Computed values

| formula | space group | case | theory | remark | result | measured |
|---|---|---|---|---|---|---|
| delafossite CuAlO₂ | R-3m, no. 166 | +1.6% axial strain along [11-20] at fixed cross-section | DFT-r2SCAN | - | wavenumber of the lowest-lying optical phonon at the Brillouin zone centre (negative if imaginary) 158.5 cm-1; average ε_∞ 5.203; long-wavelength index of refraction (isotropic average) 2.281 | unstrained CuAlO2 (R-3m): electronic permittivity 3.6 (single crystal, along c, refractive index from interference fringes) |
| LaIrNi | Imma | - | DFT-HSE06 | - | wavenumber of the lowest-lying optical phonon at the Brillouin zone centre (negative if imaginary) 79.36 cm-1 | - |
| Nb3TiRh2 | P4mm | on the lattice of Hf3TiRh2 | DFT-r2SCAN | - | wavenumber of the lowest-lying optical phonon at the Brillouin zone centre (negative if imaginary) 46.36 cm-1 | - |
| tetragonal CuTl₂PSe₂ | I-4m2, no. 119 | - | DFT-PBEsol | metallic, and in good metals electrons carry most of the heat; the lattice part leaves out scattering by electrons, so may be too high | wavenumber of the lowest-lying optical phonon at the Brillouin zone centre (negative if imaginary) 32.20 cm-1; average lattice thermal conductivity at room temperature 5.458 W/mK; lattice thermal conductivity κ_⊥ (normal to c) at room temperature 6.149 W/mK; isotropic average of the lattice thermal conductivity tensor at room temperature in the absence of isotopic disorder 5.484 W/mK | - |
| CrB-type ScSi | Cmcm | - | DFT-PBEsol | - | wavenumber of the lowest-lying optical phonon at the Brillouin zone centre (negative if imaginary) 187.6 cm-1 | - |
| hexagonal ZnO | P6₃mc, no. 186 | - | PET-MAD-S 1.6 (machine-learned potential) | - | wavenumber of the lowest-lying optical phonon at the Brillouin zone centre (negative if imaginary) 30.15 cm-1 | - |
| trigonal SrRuTeO₆ | P312, no. 149 | -2.4% [0001] uniaxial strain | DFT-r2SCAN | - | wavenumber of the lowest-lying optical phonon at the Brillouin zone centre (negative if imaginary) 132.6 cm-1 | - |
| hexagonal PdO₂ | P6₃mc, no. 186 | biaxially strained by +1% in the (0001) plane | r2SCAN+D3(BJ) | - | wavenumber of the lowest-lying optical phonon at the Brillouin zone centre (negative if imaginary) 43.40 cm-1; average lattice thermal conductivity at room temperature 188.6 W/mK; lattice thermal conductivity κ_⊥ (normal to c) at room temperature 280.6 W/mK; lattice thermal conductivity parallel to c (300 K) 4.454 W/mK; isotropic average of the lattice thermal conductivity tensor at room temperature in the absence of isotopic disorder 229.7 W/mK | - |